Crystal & Space group & Case & experiment & Functional & Remark & Result \\
\hline
brannerite-type ZnV$_2$O$_6$ & - & - & bulk modulus = 129 GPa (monoclinic ambient phase, 300 K, high-pressure synchrotron powder XRD); ZnV2O6 (C2): density = 4350 kg/m³ & r2SCAN meta-GGA & - & elastic shear modulus 37.4 GPa; Young's modulus 93.1 GPa; negative ratio of transverse to axial strain 0.24; calculated density 4.36 g/cm^3; B 28.0 GPa; universal anisotropy index A^U 5.8 \\
Ba$_3$As$_2$ & R$\bar{3}$c & - & - & r²SCAN + SOC & - & spin-splitting energy ΔE (VB) 0.00 meV; valence-band spin-splitting coefficient α 0.00 eV Å; conduction-band spin splitting Δ$_c$ 0.00 meV; conduction-band spin-splitting coefficient α 0.00 eV Å \\
La$_2$Cu$_3$Ga$_5$ & Ibam & - & - & r2SCAN meta-GGA & - & Ga 4s orbital occupancy per atom 1.1; gallium 4s band centre (filled states only, Fermi level at zero) -6.32 eV; Ga 4p orbital occupancy per atom 2.3; gallium 4p band centre (filled states only, Fermi level at zero) -2.77 eV \\
CsBa$_2$GeO$_4$F & I4/mcm & - & - & r2SCAN meta-GGA & - & static k value 12.7 \\
elpasolite Cs2NaBiF6 & Fm-3m & electrons & - & r²SCAN + SOC & - & Seebeck coefficient S at T = 600 K and doping concentration 1e+18 cm⁻³ -677 μV/K; Seebeck coefficient S at T = 600 K and doping concentration 1e+19 cm⁻³ -479 μV/K; Seebeck coefficient S at T = 600 K and doping concentration 1e+20 cm⁻³ -284 μV/K; Seebeck coefficient S at T = 600 K and doping concentration 1e+21 cm⁻³ -110 μV/K \\
Cs$_2$TcI$_6$ & Fm$\bar{3}$m & - & - & r²SCAN + SOC & - & magnetocrystalline anisotropy constant -0.087 MJ/m³; magnetic anisotropy energy (MAE) -0.20 meV per magnetic atom \\
MoO3 on WSe2 & - & - & - & HSE06 with r²SCAN's spin-orbit shift & unreliable, as it has next to no gap & calculated E$_g$(bottom layer) 1.720 eV; calculated E$_g$(top layer) 3.037 eV \\
Sc$_4$PdAg$_2$Ga & R$\bar{3}$m & - & - & r²SCAN-L & - & electronic density of states near the Fermi level (within about 0.2 eV) 0.810 states/eV per atom \\
Co$_5$ZnGe$_3$ & P6$_3$/mcm & - & - & r2SCAN meta-GGA & - & Co 3d orbital occupancy per atom 8.0; cobalt 3d band centre (filled states only, Fermi level at zero) -2.15 eV; Zn 3d orbital occupancy per atom 9.9; zinc 3d band centre (filled states only, Fermi level at zero) -8.21 eV; Ge 4s orbital occupancy per atom 1.4; germanium 4s band centre (filled states only, Fermi level at zero) -10.02 eV \\
Cs$_3$InCl$_4$ & Cmcm & - & - & r²SCAN+rVV10 & - & occupied Cl 3p band center relative to the valence band maximum -2.14 eV \\
MgAlON & Pca2$_1$ & at 600 K & - & r2SCAN meta-GGA & - & phonon frequency below which 50% of the heat is carried 145 cm⁻¹; phonon frequency below which 90% of the heat is carried 370 cm⁻¹ \\
kurgantaite (SrCaB$_5$O$_9$Cl·H$_2$O) & - & holes & - & r²SCAN + SOC & - & Seebeck coefficient S at T = 900 K and doping concentration 1e+18 cm⁻³ 784 μV/K; Seebeck coefficient S at T = 900 K and doping concentration 1e+19 cm⁻³ 585 μV/K; Seebeck coefficient S at T = 900 K and doping concentration 1e+20 cm⁻³ 387 μV/K; Seebeck coefficient S at T = 900 K and doping concentration 1e+21 cm⁻³ 186 μV/K \\
amorphous Si-Mg-O-N (cation ratio Si:Mg = 69:31, N/(N+O) = 0.5) & - & - & - & r²SCAN with HSE06's shift & a learned potential made the glass & calculated E$_{Tauc}$ 5.090 eV; RI at 633 nm 1.802 \\
Zr$_2$TiSi$_2$ & P4/mbm & - & - & r2SCAN meta-GGA & - & nearest-neighbour spacing d(Si–Si) 2.44 angstrom; minimum Ti–Si interatomic distance 2.71 angstrom; minimum Zr–Si interatomic distance 2.71 angstrom \\
polar orthorhombic HfO$_2$ & Pca2$_1$ & $\mathrm{Si_{O}}$, site 4a at 0.13 0.43 0.36 & - & DD-RSH-CAM & further charges may be stable & (4+/2+) charge transition level above the VBM 4.20 eV; (4+/2+) charge transition level below the CBM 2.98 eV; (2+/0) charge transition level above the VBM 4.70 eV; (2+/0) charge transition level below the CBM 2.49 eV; (0/2-) charge transition level above the VBM 5.35 eV; (0/2-) charge transition level below the CBM 1.84 eV \\
K$_2$Pt(NO$_2$)$_4$Cl$_2$ & P2$_1$/c & - & - & HSE06 hybrid DFT & - & calculated smallest direct gap 3.31 eV; calculated band-gap energy (incl. SOC) 3.35 eV; calculated smallest direct gap including spin–orbit coupling (SOC) 3.35 eV \\
Ti$_2$FeRh & Fm$\bar{3}$m & - & - & r2SCAN meta-GGA & - & Ti 3d orbital occupancy per atom 2.8; titanium 3d band centre (filled states only, Fermi level at zero) -2.45 eV; Fe 3d orbital occupancy per atom 6.9; iron 3d band centre (filled states only, Fermi level at zero) -2.05 eV; Rh 4d orbital occupancy per atom 8.2; rhodium 4d band centre (filled states only, Fermi level at zero) -3.80 eV \\
Ga2SiTe & I-42d & - & - & DD-r²SCANH with spin-orbit coupling & - & calculated band gap E$_g$ 1.29 eV \\
Ta$_3$Nb$_3$Ru$_2$ & I4mm & - & - & HISS & - & mean atomic volume 16.7 Å³ per atom \\
Sc2Co5AlB2 & P4/mbm & - & - & r2SCAN meta-GGA & - & mean atomic volume 11.1 Å³ per atom \\
microcline (KAlSi$_3$O$_8$) & - & electrons & - & HSE06 + SOC & - & Seebeck coefficient S at T = 300 K and doping concentration 1e+18 cm⁻³ -405 μV/K; Seebeck coefficient S at T = 300 K and doping concentration 1e+19 cm⁻³ -214 μV/K; Seebeck coefficient S at T = 300 K and doping concentration 1e+20 cm⁻³ -69 μV/K \\
L12 Ni3Ge & Pm-3m & (111) surface, 4.1 Å film & - & DFT-LDA & - & electronic density of states near the Fermi level (within about 0.2 eV) 1.487 states/eV per atom \\
Ag8Au2Sn & C2/m & - & - & r2SCAN meta-GGA & - & elastic stiffness C44 36.4 GPa; elastic stiffness C55 16.4 GPa; elastic stiffness C66 38.2 GPa; elastic stiffness C15 -8.6 GPa; elastic stiffness C25 1.7 GPa; elastic stiffness C35 9.7 GPa \\
BaSiF6 & R-3 & - & - & HSE06 hybrid DFT & - & calculated band gap E$_g$ 9.91 eV \\